Calculated properties

Formula; Space group; Case; experiment; Theory; Remark; Result
NiAuSe2; R-3m; -; -; r2SCAN; -; magnitude of m_s(Ni) with SOC 0.81 Bohr magnetons
Co3Ni12Rh; P4/mmm; -; -; HSE06; -; calculated band gap E_g 0.0 eV
Sc-Pd-Ga compound ScPd2Ga; P6_3/mmc, no. 194; (10-10) surface, 11.1 Å film; -; r2SCAN; -; work function φ 3.7 eV
PrTbNBr3; C2/m; -; -; r2SCAN+rVV10; -; splitting of the top two valence bands 0.37 eV
Cu2InAlSe2S2; C2; at 300 K; -; r2SCAN; -; "lattice thermal conductivity along the a axis within a single 100 nm grain 2.4 W m-1 K-1; b-axis lattice thermal conductivity of a single 100 nm grain 1.9 W m-1 K-1; c-axis κ_ph within one 100 nm crystallite 2.3 W m-1 K-1"
Hf-Zr-Al compound Hf2ZrAl; P4/mmm, no. 123; -; -; r2SCAN; -; "average Bader volume of Hf 20.4 Å3; average Bader volume of Zr 18.6 Å3; average Bader volume of Al 22.4 Å3"
trigonal HfTe2(0001)/SnSe(100) (Pnma); -; -; -; r2SCAN+rVV10; this method failed a lab check: work of separation; work of separation 0.32 J m⁻²
lanthanum copper fluoride (LaCuF6); R-3, no. 148; -; -; r2SCAN; -; "average Bader volume of La 19.2 Å3; average Bader volume of Cu 6.9 Å3; average Bader volume of F 14.9 Å3"
GdIS; Pmmn, no. 59; -; -; r2SCAN+rVV10; -; "elastic stiffness C11 60.8 GPa; elastic stiffness C12 18.4 GPa; elastic stiffness C13 9.1 GPa; elastic stiffness C22 85.6 GPa; elastic stiffness C23 13.7 GPa; elastic stiffness C33 15.2 GPa"
2H-AlCuO2; -; -4.5% uniaxial strain along [1-100]; unstrained AlCuO2 (P63/mmc): volume 9.99 Å³/atom (diffraction); PBEsol; -; volume 10 A^3/atom
Tl3SbS4; P-1; -; -; r2SCAN+rVV10; -; "EFG V_zz (Sb) 3.60 ×10²¹ V/m²; EFG asymmetry parameter η at the Sb site 0.20; absolute value of eQV_zz/h at the antimony nucleus 47.3 MHz; maximum antimony nuclear quadrupole resonance (NQR) frequency 14.1 MHz"
Hg4SSe2Te; I-42m, no. 121; Te 3d photoelectron line, reference: NiTe2, in space group 164; -; r2SCAN; -; "core-electron binding energy (CEBE) measured from the Fermi level 572.06 eV; core-level ΔE_b -0.56 eV; initial-state contribution to the binding energy shift -0.95 eV; final-state screening contribution to the chemical shift 0.40 eV"
Ni-Pt-Cu compound NiPt3Cu12; P4/mmm, no. 123; -; -; r2SCAN; -; volume 12 A^3/atom
holmium cobalt boride (HoCo4B); P6/mmm, no. 191; -; -; r2SCAN; metallic, and in good metals electrons carry most of the heat; "B/G ratio 2.19; longitudinal elastic wave velocity (v_l) 5.41 km s⁻¹; transverse acoustic velocity 2.88 km s⁻¹; Debye velocity 3.22 km s⁻¹; T_D 417 K; minimum phonon thermal conductivity 1.2 W m-1 K-1"
barium yttrium telluride (BaY2Te4); Pnma, no. 62; -; -; r2SCAN+rVV10; -; "elastic stiffness C11 71.6 GPa; elastic stiffness C12 25.6 GPa; elastic stiffness C13 28.4 GPa; elastic stiffness C22 75.4 GPa; elastic stiffness C23 32.8 GPa; elastic stiffness C33 76.7 GPa"
La2Se2S; Cmc21; -; -; r2SCAN and r2SCAN+rVV10; signs depend on the cell's orientation; "electro-optical coefficient r13 3.37 pm/V; electro-optical coefficient r51 3.15 pm/V; electro-optical coefficient r33 -2.26 pm/V; electro-optical coefficient r23 -1.44 pm/V; electro-optical coefficient r42 -0.53 pm/V"
Fe2Ni3Cu; P4/mmm; -1.5% biaxial strain in the (110) plane; -; SevenNet-0 (machine-learned potential); -; "strain energy 1.846 meV/atom; mean in-plane stress (negative in compression) -1.670 GPa"
cesium rubidium bromide (CsRb4Br5); Immm, no. 71; -; -; HSE06; -; volume 44 A^3/atom
Ni-Cu-Al compound Ni3CuAl3; R3m, no. 160; -; -; HSE06; doubtful: it includes the strain energy of another functional's geometry; formation energy 0.0 eV/atom
ClI4Na5; I4/mmm, no. 139; -; -; r2SCAN+rVV10; -; "mean Bader effective charge Q_B of Na 0.87 e; mean Bader effective charge Q_B of I -0.86 e; mean Bader effective charge Q_B of Cl -0.91 e"
Y-Mn-Ga compound Y2MnGa6; Fm-3m, no. 225; -; -; r2SCAN; -; "local magnetic moment on Mn 2.97 Bohr magnetons; local magnetic moment on Ga -0.04 Bohr magnetons"
lithium molybdenum fluoride (LiMoF6); C2/m, no. 12; -; -; r2SCAN+U; -; "number of electrons in occupied 4d states per Mo atom 3.1; barycentre of the filled part of the Mo 4d band referenced to the valence band edge E_v -5.45 eV; number of electrons in occupied 2p states per F atom 5.5; barycentre of the filled part of the F 2p band referenced to the valence band edge E_v -4.32 eV"
tetragonal InGaSb2(100) [zincblende (110)]/orthorhombic AgCu2PS4(010); -; -; -; r2SCAN+rVV10; -; "work of separation 0.51 J m⁻²; minimum interfacial distance 2.58 Å; interface dipole potential -0.22 eV"
FeO4Sb; I4_1md, no. 109; -; -; r2SCAN; -; "orientationally averaged coefficient of linear thermal expansion α_L at 300 K from fully quasiharmonic r²SCAN calculations 4.9 10⁻⁶/K; percentage of the positive CTE contribution offset by negative-Grüneisen modes at 300 K (r2SCAN) 4 %"